Simulation summary

formula, space group, case, method, result, experiment
tetragonal ordered AlSb0.5As0.5, I-42d, arsenic interstitial, DFT-HSE06, transition level above valence band (+2/+1) 0.11 eV; transition level below conduction band (+2/+1) 1.71 eV; transition level above valence band (+1/0) 0.68 eV; transition level below conduction band (+1/0) 1.15 eV; transition level above valence band (0/-1) 0.85 eV; transition level below conduction band (0/-1) 0.98 eV, -
Ca4P2O(001) covered by HfSiO4(110), -, -, r2SCAN+rVV10, work of separation 0.644 J/m²; shortest distance across 2.29 Å; interface dipole 0.880 eV, -
tetragonal MoNpK2O6, I4/mmm, 237Np Mössbauer effect, DFT-r2SCAN, isomer shift against NpAl2 (Np) -54 mm/s, -
tetragonal Zn2Ni3W, P4/mmm, -, PET-OMat-S (machine-learned potential), volume 12.5 Å³ per atom, -
monoclinic V2SrSbO8, C2/m, -, r2SCAN+U, elastic constant (C11) 68.1 GPa; elastic constant (C12) 40.0 GPa; elastic constant (C13) 21.8 GPa; elastic constant (C22) 167 GPa; elastic constant (C23) 56.2 GPa; elastic constant (C33) 109 GPa, -
orthorhombic Sn7Mn2Y3, Cmmm, -, DFT-r2SCAN, nearest neighbours (Mn–Sn) 2.56 Å; nearest neighbours (Y–Sn) 3.21 Å, -
rhombohedral AuPd3Mg4, R-3m, -, DFT-r2SCAN, formation energy -0.69 eV per atom, -
cubic Cs, Im-3m, -, vdW-DF3-opt2, volume 104.5 Å³ per atom, "volume 111.66 Å³/atom (78 K, diffraction)"
trigonal ZnSrO2, P3121, -, r2SCAN+D4, hole mass (harmonic mean over directions) 2.500 m_e, -
Ca4SeTe3, Cmmm, -, DFT-PBEsol, formation energy -1.74 eV per atom, -
geikielite (MgTiO3), R-3, -1.5% uniaxial strain along [0001], SevenNet-l3i5+D3(BJ) (machine-learned potential), volume 10.2 Å³ per atom, unstrained MgTiO3 (R-3): volume 10.25 Å³/atom (diffraction)
tetragonal In2ZnLaAl, I4mm, -, DFT-PBEsol, lowest optical phonon at the zone centre (negative if imaginary) 59.81 cm⁻¹; resistivity from phonons at 300 K (in the basal plane) 17.50 μΩ cm; resistivity from phonons at 300 K (along c) 33.76 μΩ cm; electron-phonon coupling constant λ 0.212; electrons' mean free path at 300 K 14.09 nm, -